ZnPr2BaO5 (space group #140), at 300 K by r²SCAN -> frequency at 50% cumulative lattice thermal conductivity 55 cm^-1, frequency at 90% cumulative lattice thermal conductivity 208 cm^-1
CuAl2-type iron distannide, substitutional Re impurity at the Sn site, 1 in 16 by HSE (remark: not the ground state) -> mean density of states in a window of roughly ±0.4 eV centred on EF 0.346 states/eV per atom, spin polarisation in the vicinity of the Fermi level -10.02 %, total magnetization of the cell 18.78 μB, maximum local spin moment 2.679 μB
pyrochlore La2Sn2O7(100) grown on tetragonal Ba3SiO5(001) by r2SCAN+rVV10 -> interfacial work of separation 1.98 J/m², shortest interatomic distance across the interface 2.10 Å
nickel monoxide (space group #166), +1.5% uniaxial strain along [1-100], other dimensions held by RS-DDH -> maximum local spin moment 1.588 μB; vs measured: unstrained NiO (NaCl type, rhombohedrally distorted, R-3m): ordered moment = 1.8 μB (for Ni)
Co6LuGe6 (space group #191) by r²SCAN -> formation energy -0.20 eV per atom
WTiBiO6 (space group #5) by HSE -> maximum absolute local magnetic moment on W (atomic-sphere integration) 0.41 μB
AlGaNP (space group #17) by LDA (remark: doubtful: it includes the strain energy of another functional's geometry) -> formation energy -0.62 eV per atom
SnSr2O2S2 (space group #12) by r²SCAN -> cell volume per atom 20.0 A^3/atom
zinc blende cadmium(II) selenide, substitutional F impurity at the Se site by DD-RSH-CAM -> charge-state transition level (+/0) referenced to the VBM 2.00 eV, donor ionization energy (+/0) 0.01 eV
CaRhBi3 (space group Amm2) by r2SCAN+rVV10 -> cell volume per atom 27.3 A^3/atom
ZnNi2Ge2 (space group #164) by r²SCAN -> 400–700 nm absorption cross section per volume of a sphere in water in the small-particle limit 16 μm²/μm³, 700–1350 nm absorption cross section per volume of a sphere in water in the small-particle limit 5.2 μm²/μm³
Al7AgLa2 (space group #115) by r²SCAN -> width of the hyperbolic frequency range 0.00 eV, mean imaginary part of the interband dielectric function from 800 to 2500 nm 47
amorphous Al68Mg32 oxide by r2SCAN+rVV10 (remark: a learned potential made the glass) -> density ρ 3.058 g/cm^3, Young's modulus (Y) 146.568 GPa, average number of nearest neighbors per cation 4.599, mean bond distance 1.878 Å, formation energy per atom (E_form) -3.138 eV per atom
ReBaLi3N3 (space group #148) by r²SCAN -> energy above the hull (EAH) 0.0 meV per atom, cohesive energy Ec 4.36 eV per atom, density ρ 6.25 g/cm^3, formation energy per atom including spin-orbit coupling -0.764 eV per atom
Cu0.9Ag0.1GaTe2 (space group I-42d), random alloy by HSE -> computed band-gap energy (incl. SOC) 1.18 eV, computed bowing constant of the band gap 0.27 eV
Al2Ru (space group #63) by r²SCAN -> formation energy -0.69 eV per atom
ScCuCsCl5 (space group #15) by r2SCAN+rVV10 -> 5p orbital population per Cs atom (occupied states) 6.0, occupied Cs 5p band center relative to the valence band maximum -7.74 eV, 3d orbital population per Cu atom (occupied states) 9.8, occupied Cu 3d band center relative to the valence band maximum -0.44 eV, 3d orbital population per Sc atom (occupied states) 1.5, 3p orbital population per Cl atom (occupied states) 5.6
Cr2YSi2C (space group #123) by r²SCAN -> formation energy -0.45 eV per atom
Ca4Mg2SbAsBi2 (space group Cm) by GGA-PBEsol -> lowest zone-center optical phonon frequency (negative if imaginary) 46.57 cm^-1
PuAgYS4 (space group #74) by r2SCAN+rVV10 -> hole mass along the b-axis 0.81 m_0, effective mass of holes in the c direction 3.7 m_0, effective hole mass parallel to a 7.5 m_0
TaNbIr2 (space group P4/mmm) by r²SCAN -> density of states at the Fermi level 0.71 per eV per atom
SrO4Cl2 (space group #68) by rVV10 -> lowest zone-center optical phonon frequency (negative if imaginary) 90.11 cm^-1
V9Nb2SiB6(102) (space group #124) by r²SCAN -> surface energy per unit area 3.40 J/m²
UPbLiCl6 (space group #163) by r2SCAN+U shifted to the HSE06 gap -> computed onset–gap separation (E_onset − E_gap) 0.05 eV, energy at which direct absorption first reaches 10 per micrometre 2.84 eV, α_direct at λ = 589 nm 0.00 per μm, η_max of an ideal 0.5 μm thick solar cell (direct transitions only) 9.7 %
FeCoGa (space group I4mm) by r²SCAN -> cell volume per atom 12.1 A^3/atom
ScNiCu (space group Cmcm) by r²SCAN -> 3d orbital population per Sc atom (occupied states) 1.9, Sc 3d-band center vs. EF (occupied states) -2.12 eV, 3d orbital population per Ni atom (occupied states) 8.9, Ni 3d-band center vs. EF (occupied states) -1.92 eV, 3d orbital population per Cu atom (occupied states) 9.7, Cu 3d-band center vs. EF (occupied states) -3.22 eV
D019 Ir3W by optB86b-vdW -> cell volume per atom 14.6 A^3/atom; vs measured: volume = 14.35 Å³/atom (diffraction)
SnRh6Sb (space group #225) by r²SCAN -> rhodium 4d density of states at the Fermi energy per eV per rhodium atom 0.82, tin 5s density of states at the Fermi energy per eV per tin atom 0.26, tin 5p density of states at the Fermi energy per eV per tin atom 0.25, antimony 5s density of states at the Fermi energy per eV per antimony atom 0.18, antimony 5p density of states at the Fermi energy per eV per antimony atom 0.11
IrCuSr3O6 (space group #15), at 600 K by r²SCAN -> lattice thermal conductivity along the a axis 2.8 W/m·K, LTC along the b-axis 2.0 W/m·K, κL,c 2.7 W/m·K
diindium sulfide (space group #166) by r2SCAN+rVV10 -> bulk modulus K 42 GPa
V4CaO9 (space group #85) by r2SCAN+U -> K/μ 1.40, longitudinal elastic wave velocity (vl) 5.85 km/s, transverse wave speed cT 3.54 km/s, average speed of sound 3.91 km/s, Debye temperature 504 K, amorphous limit of the lattice thermal conductivity 1.3 W/m·K
Rb3PmSm2S6 (space group C2/m) by r2SCAN+rVV10 (remark: 4f levels left out) -> energy above the hull (EAH) 0.0 meV per atom, density ρ 4.37 g/cm^3